Task: estimate the MACE-MPA-0 (machine-learned potential) result for Co3FePdNi3 [P4mm, no. 99].
Answer: bulk elastic modulus 199 GPa

Task: estimate the r2SCAN result for Sn2Pb6Se6TeS [Imm2, no. 44].
Answer: volume 29.5 A^3/atom

Q: What does r2SCAN give for YPtGa4 [P-1, no. 2]?
A: The N(EF) with SOC is 0.26 per eV per atom.

Task: estimate the r2SCAN + SOC result for holes in Li2Sb [P-62c, no. 190] (remark: The undoped crystal's own electrons and holes change the coefficient by 10 μV/K or more up to 10²¹ per cm³ at 300 K, up to 10²¹ at 600 K and up to 10²¹ at 900 K, and the second set's often at heavier doping and lower temperature too. Those values, of which some even have their sign reversed, hang on the overlap, and on giving electrons and holes the same relaxation time. r2SCAN can close a real gap. HSE06 gives these bands no gap).
Answer: thermoelectric power (TEP) at 900 K with doping of 1e+18 per cubic centimetre -11 μV K⁻¹, thermoelectric power (TEP) at 900 K with doping of 1e+19 per cubic centimetre -11 μV K⁻¹, thermoelectric power (TEP) at 900 K with doping of 1e+20 per cubic centimetre -10 μV K⁻¹ and thermoelectric power (TEP) at 900 K with doping of 1e+21 per cubic centimetre -2 μV K⁻¹

Q: What does r2SCAN+U give for SmVO3 [Pnma, no. 62]?
A: The volume is 11.6 A^3/atom.
As measured, SmVO3 (Pm-3m) has a volume of 11.77 Å³/atom (diffraction).

Task: estimate the r2SCAN result for LiLaO2 [P21/c].
Answer: volume 13.1 A^3/atom

Task: estimate the r2SCAN result for SmZn3P3 [P6_3/mmc, no. 194] (remark: 4f levels left out).
Answer: distance to the convex hull 0.0 meV/atom and volumetric mass density 5.29 g/cc

Task: estimate the r2SCAN result for TmAcNpO6 [P-31c].
Answer: shortest Np–O distance 2.07 Å, shortest Tm–O distance 2.22 Å and shortest Ac–O distance 2.55 Å

Q: What does r2SCAN give for CaPdPtIn [F-43m, no. 216]?
A: The mean Bader basin volume V_Bader of Ca is 11.6 Å3, the mean Bader basin volume V_Bader of Pd is 20.9 Å3, the mean Bader basin volume V_Bader of Pt is 25.1 Å3 and the mean Bader basin volume V_Bader of In is 18.0 Å3.

Q: What does r2SCAN+U give for angelellite (Fe4O3(AsO4)2) [P-1] (remark: without LO-TO splitting)?
A: The highest optical phonon frequency at Γ is 867 cm^-1.

Q: What does PBEsol give for SrGeF [R-3m, no. 166] (+6.75% shear strain between [1-100] and [11-20])?
A: The hole effective mass (harmonic mean over directions) is 0.804 m_0, the strain-induced change in total energy is 10.18 meV/atom and the shear stress τ is 2.380 GPa.

Q: What does r2SCAN give for Cu4Sb [I4/m, no. 87]?
A: The distance between nearest copper atoms is 2.54 Å and the shortest Cu–Sb distance is 2.68 Å.